DFT results

GW (G0W0 from r2SCAN) gives Na1 Nb1 S1 Se1 [P6$_3$mc, No. 186] (start: r²SCAN) a theoretical bandgap energy of 1.13 eV.
Experimentally, CaMoO4 (tetragonal scheelite, I41/a) has a band gap of 4.5 eV (single crystal, optical absorption). DD-PBE0+SOC gives calcium molybdate [P2/c, No. 13] a theoretical bandgap energy of 5.20 eV.
DFT-LDA predicts that tungsten dinitride [Fd$\bar{3}$m, No. 227] (under biaxial strain of +3.6% in the (001) plane) has a theoretical bandgap energy of 0.53 eV.
HSE06 hybrid DFT gives Ca6RuBi2 [P21/c] a theoretical bandgap energy of 0.00 eV.
r2SCAN meta-GGA gives the (100) surface of Ga8Sn [I4/mmm] (8.7 Å film) a theoretical bandgap energy of 0.00 eV.
G0W0 from PBE gives strontiofluorite (strontium fluoride) (based on the r2SCAN crystal structure) a theoretical bandgap energy of 10.78 eV.
HSE06 hybrid DFT predicts that Bi9 O16 V1 [P4/n, No. 85] has a theoretical bandgap energy of 3.62 eV.
HSE06 hybrid DFT predicts that cobalt dioxide [Pbcn, No. 60] has a theoretical bandgap energy of 0.38 eV.
HSE06 hybrid DFT gives ordered Cs$_{0.25}$K$_{0.25}$Na$_{0.5}$I [P2/m, No. 10] a theoretical bandgap energy of 4.65 eV.
HSE06 hybrid DFT predicts that a (101) film of Y5RuAg4 (about 10 Å thick (on the ordered crystal's own axes), with Au for the outermost Ag) has a theoretical bandgap energy of 0.00 eV.
evGW0@r2SCAN predicts that Sr2In3GaO8 [R-3m] has a theoretical bandgap energy of 3.49 eV.
As measured, SrBi2O6 (P-31m) has an optical gap of 2.0 eV (diffuse reflectance). SCAN0 gives SrBi2O6 [P-31m] a theoretical bandgap energy of 3.68 eV.
r2SCANh predicts that Al3 Cu4 O32 S8 Sb1 [C2/m, No. 12] has a theoretical bandgap energy of 3.77 eV.
SOGGA predicts that Y2Sb [Pnma] has a theoretical bandgap energy of 0.00 eV.
HSE06 hybrid DFT predicts that Br8 K3 Na3 V1 [R$\bar{3}$m, No. 166] has a theoretical bandgap energy of 4.04 eV.
HSE06 hybrid DFT gives PbInClF2 [P21/m] a theoretical bandgap energy of 3.19 eV.